1. Li3Fe3Te2O12 [P2]: r2SCAN maximum local magnetic moment 3.87 μB, μ_0M_s 0.28 T, energy of the lowest non-ferromagnetic order relative to the ferromagnetic state -51 meV per magnetic atom
2. K3MnF6 [P21/c]: r²SCAN+U (remark: the magnetic order is undecided) maximum local magnetic moment 3.30 μB, μ_0M_s 0.28 T, energy of the lowest non-ferromagnetic order relative to the ferromagnetic state 0.0 meV per magnetic atom
3. KMn4AsS3 [I4mm]: r2SCAN maximum local magnetic moment 3.95 μB, μ_0M_s 0.00 T, energy of the lowest non-ferromagnetic order relative to the ferromagnetic state -384 meV per magnetic atom
4. KFe$_4$Se$_4$ (potassium iron selenide) [Amm2, No. 38]: r²SCAN+rVV10 maximum local magnetic moment 3.16 μB, μ_0M_s 0.00 T, energy of the lowest non-ferromagnetic order relative to the ferromagnetic state -153 meV per magnetic atom
5. CoRu2O4 [Fd-3m]: r²SCAN+U (remark: the magnetic order is undecided) maximum local magnetic moment 2.44 μB, μ_0M_s 0.30 T, modulus of the electron spin polarization P(E$_F$) 100 %, energy of the lowest non-ferromagnetic order relative to the ferromagnetic state -8 meV per magnetic atom
6. K$_2$RuH$_6$ (potassium ruthenium hydride) [Fm-3m, No. 225]: r2SCAN (remark: the magnetic order is undecided) maximum local magnetic moment 1.05 μB, μ_0M_s 0.00 T, energy of the lowest non-ferromagnetic order relative to the ferromagnetic state 0.0 meV per magnetic atom
7. Ag2MnF6 [P-3m1]: r2SCAN maximum local magnetic moment 2.46 μB, μ_0M_s 0.00 T, energy of the lowest non-ferromagnetic order relative to the ferromagnetic state -1 meV per magnetic atom
8. CsMnF$_4$ (cesium manganese fluoride) [Pbam, No. 55]: r²SCAN+U maximum local magnetic moment 3.29 μB [observed: CsMnF4 (P4/n): ordered moment = 4 μB (for Mn, 2.2 K, neutron powder diffraction)]
9. FeS [P42/mnm]: r2SCAN maximum local magnetic moment 3.08 μB, μ_0M_s 0.00 T, modulus of the electron spin polarization P(E$_F$) 0.0 %, energy of the lowest non-ferromagnetic order relative to the ferromagnetic state -196 meV per magnetic atom [observed: FeS (hexagonal): ordered moment = 4 μB (for Fe, neutron diffraction)]
10. T′-Nd2CuO4 [I4/mmm]: r²SCAN+rVV10 (remark: 4f moments left out) maximum local magnetic moment 0.48 μB, μ_0M_s 0.00 T, energy of the lowest non-ferromagnetic order relative to the ferromagnetic state -45 meV per magnetic atom [observed: ordered moment = 1.3 μB (for Nd, 0.4 K, neutron diffraction)]
11. Tl$_2$EuTe$_2$ (thallium europium telluride) [P-3m1, No. 164]: r2SCAN (remark: the magnetic order is undecided) maximum local magnetic moment 6.90 μB, μ_0M_s 0.43 T, energy of the lowest non-ferromagnetic order relative to the ferromagnetic state 0.0 meV per magnetic atom
12. WC-type TaC: r2SCAN maximum local magnetic moment 0.26 μB, μ_0M_s 0.33 T, modulus of the electron spin polarization P(E$_F$) 10 %, energy of the lowest non-ferromagnetic order relative to the ferromagnetic state 32 meV per magnetic atom
13. intermetallic Ru$_2$PdPt$_6$Pb [I4/mmm, No. 139]: r2SCAN (remark: the magnetic order is undecided) maximum local magnetic moment 0.47 μB, μ_0M_s 0.11 T, modulus of the electron spin polarization P(E$_F$) 8 %, energy of the lowest non-ferromagnetic order relative to the ferromagnetic state 0.8 meV per magnetic atom
14. Cr$_3$TiTe$_6$ (chromium titanium telluride) [P-31c, No. 163]: r2SCAN maximum local magnetic moment 3.26 μB, μ_0M_s 0.45 T, modulus of the electron spin polarization P(E$_F$) 92 %, energy of the lowest non-ferromagnetic order relative to the ferromagnetic state 54 meV per magnetic atom
15. MnV$_2$O$_5$ (manganese vanadium oxide) [Cc, No. 9]: r²SCAN+U (remark: the magnetic order is undecided) maximum local magnetic moment 3.92 μB, μ_0M_s 0.97 T, energy of the lowest non-ferromagnetic order relative to the ferromagnetic state 1 meV per magnetic atom
16. NaTc$_2$Te$_2$I [Imm2, No. 44]: r²SCAN+rVV10 maximum local magnetic moment 3.06 μB, μ_0M_s 0.00 T, energy of the lowest non-ferromagnetic order relative to the ferromagnetic state -431 meV per magnetic atom